First-principles data

crystal & symmetry & system & method & result & experimental value \\
\hline
Kr & Fm$\bar{3}$m & - & r2SCAN+D3(BJ) & onset of strong absorption (10 per μm) 8.703 eV; reflectance at 589 nm 3.317 %; refractive index at 589 nm 1.445; extinction coefficient at 589 nm 0.000; refractive index at 193 nm 1.556; extinction coefficient at 193 nm 0.000 & Kr (solid, Fm-3m): refractive index = 1.346 (at 546.1 nm, solid at the triple point) \\
Be$_4$Se$_3$O & P$\bar{4}$3m & -1% uniaxial deformation along [110] & PBEsol & calculated band gap 1.37 eV & - \\
YScIrZn & F-43m & (110) surface, 7.1 Å film & HSE06 & work function 3.52 eV & - \\
NbVMo$_2$ & Fm$\bar{3}$m & - & r2SCAN & density of states within about 0.2 eV of the Fermi level 0.653 states/eV per atom; mean Fermi velocity 6.830 10⁵ m/s; shear modulus (Hill average) 72.59 GPa; Young's modulus (Hill average) 196.9 GPa; elastic constant C11 387.6 GPa; elastic constant C12 149.6 GPa & - \\
WAu$_5$ & Cmmm & - & MACE-MPA-0 (machine-learned potential) & lowest optical phonon at the zone centre (negative if imaginary) 59.84 cm⁻¹ & - \\
KP & P2$_1$2$_1$2$_1$ & - & r2SCAN+rVV10 & volume 27.2 Å³/atom & volume = 27.59 Å³/atom (diffraction) \\
TlCdI$_3$ & Pnma & - & r2SCAN+rVV10 & elastic constant (C44) 11.9 GPa; elastic constant (C55) 9.2 GPa; elastic constant (C66) 15.4 GPa & - \\
4H-BaSrMn$_2$O$_6$ & - & - & r2SCAN+U & electron density of states mass 3.2 m_e; effective density of conduction states at 300 K 1.4e+20 per cm³; distance to the next conduction band of its spin 0.00 eV; hole mass 2.0 m_e; hole density of states mass 1.8 m_e; effective density of valence states at 300 K 6.1e+19 per cm³ & - \\